First-principles data

At the r²SCAN level, Rh5GaAl4 [P4/mmm] shows a L* value of 72, an a* (CIELAB colour) of 3, a b* coordinate in CIELAB colour space of 0.00 and a CIELAB chroma C* of 3. According to r2SCAN+rVV10, ReP₂H₈Br₆ [Fm3̄m, cubic] has a net magnetization of 0.00 μ_B/atom. According to r²SCAN, SrB₂F₈ [C2/m, monoclinic] has an abs(CQ) for B of 0.081 MHz and a maximum boron nuclear quadrupole resonance (NQR) frequency of 0.041 MHz. At the HSE level, C₁₂HNF₁₀ [C2, monoclinic] shows a computed smallest direct band-gap energy Eg,dir of 3.92 eV and a computed SOC-corrected band gap of 3.85 eV. According to r²SCAN, Ir₂MgO₆ [P4₂/mnm, tetragonal] has an average self-force constant of Mg of 194 N/m, an average self-force constant of Ir of 637 N/m and an average self-force constant of O of 261 N/m. At the r2SCAN with HSE06's shift level, melt-quenched amorphous In₀.₆Sn₀.₁₄W₀.₁₄Ga₀.₁₂O₁.₇₈ (remark: a learned potential made the glass) shows a computed Tauc-plot optical bandgap of 3.100 eV and a refractive index at 633 nm of 2.080. According to r²SCAN, Zr₃Te [I4̄, tetragonal] has a computed SOC-corrected band gap of 0.00 eV. At the r2SCAN+rVV10 shifted to the HSE06 gap level, SnNTe [P2₁/c, monoclinic] shows a refractive index along the c axis at 589 nm of 2.32, a refractive index nb at 589 nm of 2.32 and a n(589 nm) for E ⊥ bc of 3.41. At the HSE06+BSE level, LaScO3 [R-3] (remark: doubtful) shows an Eb^exc of the direct-exciton ground state of 0.605 eV, a lowest bright exciton energy of 5.142 eV and a real part of the complex refractive index at 589 nm with excitonic effects of 2.163. Measurements on LaScO3 (Pnma) find a refractive index of 2.15 (film, ellipsometry at 400 nm). At the r2SCAN+rVV10 with HSE06 band edges level, a GaF₃ (011̄2) [R3̄c]/4H SiC (112̄0) junction shows a barrier height for holes going from GaF₃ to SiC of -3.57 eV and a barrier height for electrons going from SiC to GaF₃ of 1.05 eV. According to r2SCAN+rVV10, Zn₂Ba₃As₂P₂ [C2/m, monoclinic] has a C_abs/V of a small sphere in water (400–700 nm) of 6.6 μm²/μm³ and a C_abs/V of a small sphere in water (700–1350 nm) of 1.1 μm²/μm³. At the PET-OMAD-S (machine-learned potential) level, BeSiBi₂ [I4̄2d, tetragonal] shows an elastic stiffness c44 of 36.73 GPa, an ω_max(Γ) of the simulation cell of 470.8 cm-1, a VRH Poisson's ratio of 0.269, a longitudinal acoustic velocity (polycrystalline average) of 3.557 km s⁻¹, a speed of sound (shear waves, polycrystal) of 2.000 km s⁻¹ and a ΘD (elastic) of 221.5 K. At the PBE+D3 level, monoclinic Ga₂O₃ shows an atomic volume of 10.8 Å3/atom. Measurements on Ga2O3 (C2/m) find a volume of 10.44 Å³/atom (273 K, diffraction). At the r2SCAN+rVV10 level, Sr₃Ba₃Sb₂As₄ [P6̄2m, hexagonal] shows an abs(CQ) for Sr of 11.4 MHz, a maximum strontium nuclear quadrupole resonance (NQR) frequency of 1.87 MHz, a principal component of the electric field gradient at the antimony site of 45.3 ×10²¹ V/m², an asymmetry parameter η of the Sb EFG tensor of 0.00, an abs(CQ) for Sb of 595 MHz and a maximum antimony nuclear quadrupole resonance (NQR) frequency of 178 MHz. According to MS0, the (110) surface of CsCl-type LaAg [Pm-3m] (13.3 Å film) (remark: doubtful: it includes the strain energy of another functional's geometry) has an E_surf of 0.79 J/m². According to HSE, magnesium substituting for aluminum in rhombohedral AlLaO₃ [R3̄c, rhombohedral] has a magnetic moment (q = +2) of 3 Bohr magnetons, a magnetic moment (q = +1) of 2 Bohr magnetons, a magnetic moment (q = 0) of 1 Bohr magnetons and a magnetic moment (q = -1) of 0 Bohr magnetons. At the BEEF-vdW level, Co21Ga2B6 [Fm-3m] (at 8 GPa) shows a net magnetization of 0.72 μ_B/atom. At the r²SCAN level, TiAc₄O₄Se₄ [C2/m, monoclinic] shows an energy above the convex hull of 41 meV atom⁻¹, a cohesion energy of 6.06 eV/atom, a crystal density of 7.06 g/cm^3 and a formation energy per atom including spin-orbit coupling of -2.964 eV/atom. According to HISS, Ba2Cu2HfSeS4 [C2/m] has an atomic volume of 23.3 Å3/atom. According to r²SCAN, Ir₂Sc₃Mg [P4/mmm, tetragonal] has a crystal density of 7.744 g/cm^3, a mean distance to the closest neighbouring atom of 2.815 Å, a lattice constant a of 3.128 Å, a unit-cell edge length c of 11.91 Å and an average nearest-neighbor distance at the 8-coordinate Ir site of 2.771 Å. At the r²SCAN level, CoY₃Ge₂ [Pnma, orthorhombic] shows an average Bader volume of Y of 17.3 Å^3, an average Bader volume of Co of 19.4 Å^3 and an average Bader volume of Ge of 31.2 Å^3. According to HSE, SmMnSe₂O₆Cl [P1̄, triclinic] (remark: 4f levels left out) has a computed smallest direct band-gap energy Eg,dir of 4.86 eV. According to r²SCAN, Pt₂Rh₃Mn₃ [Cmmm, orthorhombic] has a DOS(EF) of 0.71 per eV per atom. At the HSE level, the LaCsTe₂ (112̄0) surface [R3̄m, rhombohedral] (11.7 Å thick) shows a surface EA of 2.44 eV. According to r2SCAN+rVV10, CsHfHTe2 [P21/m] has a mean Bader charge on cesium atoms of 0.78 e, a mean Bader charge on hafnium atoms of 1.93 e, a mean Bader charge on hydrogen atoms of -0.59 e and a mean Bader charge on tellurium atoms of -1.06 e. According to r²SCAN, Co₂TaB₂ [I4/mmm, tetragonal] has a bulk modulus of 316 GPa. According to r²SCAN, the huntite-type HoAl₃B₄O₁₂ (011̄2) surface (O-terminated, with HoBO (out of HoAlB₂O₂) and O beneath and, on the other side, O-terminated, with AlBO (out of HoAlB₂O₂), O and O beneath) has an averaged surface energy E_surf of 1.30 J/m², an occupied surface-state level above the bulk VBM of 0.97 eV, an unoccupied surface-state position below the conduction band edge of 0.67 eV and an average isotropic surface stress (positive = tensile) of 1.1 N/m. According to HSE, the HgCN₂ (0 1 1) surface [P2₁/c, monoclinic] (Hg-terminated, with N, C and N beneath, from the bulk band edges) has a valence band maximum below the vacuum level of 6.36 eV. According to r²SCAN, In₄Mg [P4/mmm, tetragonal] has a bandwidth of hyperbolic dispersion of 0.00 eV and a mean interband ε″ (800–2500 nm) of 92. At the r2SCAN with HSE06 band edges level, a cesium interstitial in CdRb₂CsH₅ [I4/mcm, tetragonal] (at the chemical potentials of the host's decomposition phases) shows a formation energy (EF = Eg/2) of 1.80 eV. At the r²SCAN level, Ni₄Sb [Imma, orthorhombic] shows an average Bader volume of Ni of 11.2 Å^3 and an average Bader volume of Sb of 16.7 Å^3. At the r2SCAN+rVV10 level, TlK₄Cl₅ [Immm, orthorhombic] shows an energy above the convex hull of 8 meV atom⁻¹, a cohesion energy of 3.33 eV/atom, a crystal density of 2.91 g/cm^3 and a formation energy per atom including spin-orbit coupling of -2.048 eV/atom.